Computed values

compound  symmetry  system  functional  remark  result  experimental value
CrVO4-type TiPO4  Cmcm  -  HSE06  -  calculated smallest direct band-gap energy E_g,dir 3.28 eV  -
Nb5Ga4  P63/mcm  -  PBE  -  bulk modulus B 160 GPa  -
Cd2BaP2  P-3m1  -  PET-OMAD-S (machine-learned potential)  -  bulk modulus B 54 GPa  -
Pt2PdCl6  C2/m  -  r²SCAN+rVV10, harmonic  -  lowest Γ-point optical phonon frequency (r2SCAN, negative if imaginary) 48 1/cm; highest zone-centre mode frequency from r²SCAN, neglecting LO–TO splitting 357 1/cm; lowest r2SCAN vibrational frequency among modes that double the unit cell (negative for an imaginary mode) 28 1/cm; frequency of the most unstable phonon mode from r2SCAN (negative, or 0 if all modes are stable) 0 1/cm; highest phonon frequency calculated with r2SCAN 358 1/cm; first moment of the normalized r2SCAN phonon density of states 197 1/cm  -
potassium lithium molybdate (KLiMoO4)  P63  -  PBE  -  calculated smallest direct band-gap energy E_g,dir 4.48 eV  -
MnNi2Cl6  Pnnm  -  r²SCANh  -  E_g (r2SCANh) 2.91 eV; E_g,dir − E_g (r2SCANh) 0.02 eV  -
HfSiO4  I41/amd  at 3 GPa  PBEsol  doubtful  electron effective mass m* 3.06 m0  -
PbTlXeF3  P4/nmm  -  r²SCAN+rVV10  -  volume per atom 25.7 Å^3/atom  -
PSN (Pb2ScNbO6)  R3m  -  r²SCAN+rVV10  -  total magnetic moment per atom 0.00 μB/atom  -
Sc2CF2  P-3m1  -  r²SCAN+rVV10  -  theoretical density 3.82 g cm⁻³; cohesive energy E_c 6.31 eV/atom  -
GaInS2  P-3m1  sheet, thickness of 3 layers  r²SCAN+rVV10  -  energy of cleavage 0.26 J m⁻²  -
CuPt3B  R-3c  -  r2SCAN  -  theoretical density 16.17 g cm⁻³; cohesive energy E_c 5.56 eV/atom; DOS at the Fermi level 0.439 per eV per atom  -
2H-YCuO2  P63/mmc  -  PBEsol  doubtful  linear CTE α_avg (300 K) 1.173 ppm/°C; linear thermal expansivity normal to the c-axis at 300 K 2.128 ppm/°C; α_c at 300 K -0.737 ppm/°C; macroscopic Grüneisen parameter at 300 K 0.194  -
FeMnF4  P-4m2  -  r²SCAN+U  -  highest magnetic moment on any atom 4.30 μB; magnetization 0.00 T; lowest energy among non-FM spin configurations, referenced to FM -10 meV per magnetic atom  -
Rh2Sr  Fd-3m  -  PBE  -  volume per atom 19.4 Å^3/atom  -
HgCd2S3  Imm2  -  PBE  -  calculated minimum direct energy gap 0.506 eV  -
lithium calcium orthosilicate (Li2CaSiO4)  I-42m  -  PBE  -  volume per atom 10.6 Å^3/atom  volume 10.33 Å³/atom (diffraction)
MgZn2-type Tc2Sc  -  -  r2SCAN  -  theoretical density 7.95 g cm⁻³; formation energy with respect to competing phases -109 meV atom⁻¹; cohesive energy E_c 5.84 eV/atom; DOS at the Fermi level 1.05 per eV per atom  -
AlFe8Ge3  Pmm2  -  r2SCAN  -  theoretical density 7.57 g cm⁻³; formation energy with respect to competing phases 102 meV atom⁻¹; cohesive energy E_c 4.38 eV/atom; DOS at the Fermi level 0.51 per eV per atom  -
Zn2SSe  P-4m2  +4.5% (001) biaxial strain  PBE+D3(BJ)  -  calculated E_gap 1.35 eV  -
antiperovskite InSc3N  -  -  r2SCAN  -  volume per atom 17.7 Å^3/atom  volume 17.60 Å³/atom (diffraction)
LaFe2P2  I4/mmm  -  r2SCAN  -  theoretical density 6.14 g cm⁻³; formation energy with respect to competing phases 7 meV atom⁻¹; cohesive energy E_c 4.92 eV/atom; DOS at the Fermi level 0.43 per eV per atom  -
Ge8SSe7  Cm  ε_biax = +2.4% in the (001) plane, all other strains zero  rev-vdW-DF2  -  nearest-neighbor distance averaged over all atoms 2.555 Å; shortest bond length from S to its first coordination sphere 2.446 Å; longest center-to-vertex distance in the S coordination polyhedron 2.505 Å  -
beta-sodium azide  -  at 3 GPa  PBEsol  without LO-TO splitting  highest phonon wavenumber at q = 0 (without LO–TO splitting) 2294 1/cm  -